Simulation summary

## Mg3 O4 V1 (space group Cmmm, no. 65)
r²SCAN results
V/N: 9.5 A^3/atom

## TlCuO (space group Cmcm)
r²SCAN+rVV10 results
V/N: 18.0 A^3/atom

## RbSbS2 (space group P-1)
r²SCAN+rVV10 results
V/N: 29.3 A^3/atom
expt.: RbSbS2 (P1): volume 29.52 Å³/atom (diffraction)

## cubic KTO, at a pressure of 5 GPa
GGA-PBE results
electron band mass: 0.40 m_e
expt.: KTaO3 (perovskite, Pm-3m) at ambient pressure: electron mass 0.8 m_e (density-of-states, Seebeck coefficient)

## Bi(NH2)S (space group Immm)
r²SCAN with independent particles and optB86b-vdW's gap, where absorption reaches 1 per μm results
photon energy at which the absorption coefficient reaches 1 μm⁻¹: 1.00 eV

## TaV2Si (space group I-42m)
r²SCAN results
mass per unit volume: 8.93 g/cm^3
cohesive energy: 5.88 eV atom⁻¹
density of states at the Fermi energy: 0.55 per eV per atom

## orthorhombic barium chloride (space group Pnma, no. 62)
GGA-PBEsol results
electron band mass: 0.70 m_e

## Fe1 Li1 Mn1 O4 (space group Cc, no. 9)
a test of r²SCAN+U's magnetic order (no splitting calculated) results
HSE06-calculated average altermagnetic (AM) splitting of opposite-spin bands: 0.000 eV

## BaU2O7 (space group I41/amd)
r²SCAN+rVV10 results
magnetic moment: 0.00 μB/atom

## rock-salt neptunium nitride, (100) slab
RPBE results
RPBE dissociative adsorption energy of H2 (adjacent fragments): 0.60 eV

## Cs1 H3 Li2 O3 (space group P2_1/m, no. 11)
PBE0 results
electronic band gap at the PBE0 level: 6.89 eV

## Al1 N4 Sc1 Y2 (space group P-42m, no. 111)
revTPSS results
direction-averaged hole mass mh (harmonic mean): 1.335 m_e

## Mg2 O6 Si1 Ti1 (space group R-3, no. 148)
HSE06 results
calculated minimum direct energy gap: 5.47 eV
mass per unit volume: 3.87 g/cm^3
decomposition energy (negative if stable): 94 meV atom⁻¹

## Na3 Sb1 Te3 (space group P31m, no. 157)
r²SCAN+rVV10 results
V/N: 33.1 A^3/atom

## Mo1 Te2 W1 (space group P-6, no. 174)
r²SCAN+rVV10 results
magnetic moment: 0.00 μB/atom

## cubic perovskite cesium cadmium fluoride
rSCAN results
V/N: 17.8 A^3/atom

## CoFe (space group Amm2), -2.4% biaxial strain in the (100) plane
GGA-PBEsol results
mean density of states in a window of roughly ±0.2 eV centred on EF: 0.955 states/eV per atom
degree of spin polarisation around EF: -55.27 %
maximum spin magnetic moment on a single atom: 2.543 μ_B
average of the two in-plane principal stresses (tension taken as positive): -11.36 GPa
expt.: unstrained CoFe (ordered CsCl type, Pm-3m): ordered moment 3.05 μB (for Fe, approximate)

## zinc-blende HgSe (space group F-43m), temperature: 300, doping: 20
a relaxation time of 10 fs in PBEsol with spin-orbit coupling results
power factor S²σ at optimal hole doping at 300 K for a relaxation time of 10 fs: 5.6 μW/(cm K²)

## Li2Ba (space group P63/mmc)
r²SCAN results
magnetic moment: 0.00 μB/atom

## Mg2B2O (space group R-3m)
r²SCAN results
calculated VBM–CBM gap: 0.00 eV

## Cl3 Mo7 Rb3 S14 (space group P1, no. 1)
r²SCAN+rVV10 results
V/N: 22.0 A^3/atom

## Fe1 O4 Ru1 Sr2 (space group I4/mmm, no. 139)
HSE06 results
calculated minimum direct energy gap: 1.31 eV

## Ga3AlN2P2 (space group Cm)
r²SCAN results
V/N: 15.3 A^3/atom

## P1 Pt1 Th1 (space group I4_1md, no. 109)
GGA-PBEsol results
magnetic moment: 0.00 μB/atom